DFT results

monoclinic In3SiF7 (space group Cm) by DFT (r2SCAN) => index of refraction (polarization at polar angle 42° from z, azimuth 0° from x) 1.870, refractive index for light polarized along the b axis 1.989, index of refraction (polarization at polar angle 48° from z, azimuth 180° from x) 2.030
rhombohedral Ca3La4O9 (space group R3) by DFT (r2SCAN) => ordinary index of refraction n_o (E ⊥ c) 1.963, index of refraction for c-polarized light 1.938
La3CuSnSe7 (space group P63) by r2SCAN and r2SCAN+rVV10 => ordinary index of refraction n_o (E ⊥ c) 2.857, index of refraction for c-polarized light 2.825
α-quartz-type aluminum phosphate by DFT (r2SCAN) => ordinary index of refraction n_o (E ⊥ c) 1.521, index of refraction for c-polarized light 1.529; vs lab value: refractive index = 1.524 (berlinite, at 589 nm, in the basal plane), refractive index = 1.529 (at 589 nm, along c, mineralogical optical data)
tetragonal Na2CdSnS4 (space group I-4) by r2SCAN and r2SCAN+rVV10 => ordinary index of refraction n_o (E ⊥ c) 2.060, index of refraction for c-polarized light 2.057